Computed values

According to HSE06 + SOC, electrons in CaWO4 (space group I41/a) has a S at carrier concentration 1e+18 cm⁻³ and T = 900 K of -810 uV/K, a S at carrier concentration 1e+19 cm⁻³ and T = 900 K of -612 uV/K, a S at carrier concentration 1e+20 cm⁻³ and T = 900 K of -414 uV/K and a S at carrier concentration 1e+21 cm⁻³ and T = 900 K of -220 uV/K.
At the r2SCAN+rVV10 with HSE06 band edges level, F on Te's site in CuCdAlTe3 (space group Cm) (site 2a at 0.83 0 0.61, in the growth that favours it most) shows a defect formation energy of the +1 charge state for E_F at the valence band edge of 1.90 eV, a defect formation energy of the 0 charge state for E_F at the valence band edge of 2.65 eV, a defect formation energy of the -1 charge state for E_F at the valence band edge of 3.18 eV, a defect formation energy of the -2 charge state for E_F at the valence band edge of 5.32 eV and a defect formation energy of the -3 charge state for E_F at the valence band edge of 6.90 eV.
At the r2SCAN+rVV10 level, Hg2SnSiAs4 (space group I-4) shows a Hg 5d projected DOS at the Fermi level (states/eV per Hg atom) of 0.00, a Sn 5s projected DOS at the Fermi level (states/eV per Sn atom) of 0.00, a Sn 5p projected DOS at the Fermi level (states/eV per Sn atom) of 0.00, a Si 3p projected DOS at the Fermi level (states/eV per Si atom) of 0.00, an As 4s projected DOS at the Fermi level (states/eV per As atom) of 0.00 and an As 4p projected DOS at the Fermi level (states/eV per As atom) of 0.003.
At the r2SCAN+rVV10 level, the monoclinic LaNbO4 (110)/cubic CaO (100) interface shows a work per unit area to separate the interface into two free surfaces of 0.80 J/m^2, a shortest nearest-neighbour distance across the interface of 2.32 Å and an interface dipole potential step ΔV of 0.33 eV.
At the r2SCAN level, the (012) Ti3WB4 surface (space group Pm) (terminated by 2 B over 2 Ti) shows a work function φ of 4.32 eV.
At the r2SCAN shifted to the HSE06 gap level, NaYSiO4 (space group Pnma) shows an energy at which direct absorption first reaches 1 per micrometre of 6.74 eV, a theoretical offset of the absorption onset above the band gap of 0.67 eV, an energy at which direct absorption first reaches 10 per micrometre of 7.48 eV, a direct optical absorption coefficient α at λ = 589 nm of 0.00 per μm and an ideal solar cell efficiency η (thickness L = 0.5 μm, direct absorption) of 0.0 %.
According to PBEsol, TiSi2O6 (space group C2) (+3.6% uniaxial strain along [010]) (remark: doubtful) has an electron effective mass of 4.13 m_e.
According to HSE06, UPtAl (space group P-62m) has a magnetic moment per atom of 0.78 μB/atom. In the lab, it shows a saturation moment per atom of 0.46 μB (magnetisation along the easy c axis).
At the r2SCAN level, Sr2IrNbO6 (space group P21/m) shows a bulk elastic modulus of 186 GPa.
At the r2SCAN+rVV10 level, Cs6BaO4 (space group P63mc) shows an E_above_hull of 11 meV per atom, a crystal binding energy relative to isolated atoms of 3.14 eV/atom and a density ρ of 5.47 g/cm3.
According to r2SCAN+rVV10, RbBaAs (space group Pnma) has an electron effective mass of 0.25 m_e.
At the r2SCAN level, pyrochlore yttrium ruthenate (at T = 600 K) shows a median phonon mean free path for heat conduction of 51 nm, a median v_g (heat carriers) of 3.7 km s⁻¹ and a median τ_ph (heat carriers) of 11 ps.
According to r2SCAN, K2Ta2O3F6 (space group Pnma) has an E_above_hull of 0.0 meV per atom, a crystal binding energy relative to isolated atoms of 5.78 eV/atom, a density ρ of 4.87 g/cm3 and a heat of formation with spin-orbit effects included of -3.366 eV/atom. In experiments on K2Ta2O3F6 (Pnma), the density is 4.79 g/cm³.
According to r2SCAN+U, PbNiF6 (space group R-3) has a 2p orbital population per F atom (occupied states) of 5.6 and a barycentre of the filled part of the F 2p band referenced to the valence band edge E_v of -2.60 eV.
At the PET-MAD-S 1.6+D3(BJ) (machine-learned potential) level, PoTe3Se8 (space group P2/m) shows an E_form of -0.08 eV/atom.
According to HSE06 + SOC, holes in Cs2Te5 (space group Cmcm) has a highest power factor normalised by the relaxation time at 300 K of 8.1 ×10¹⁰ W/(m K² s), a highest power factor normalised by the relaxation time at 600 K of 17 ×10¹⁰ W/(m K² s) and a highest power factor normalised by the relaxation time at 900 K of 24 ×10¹⁰ W/(m K² s).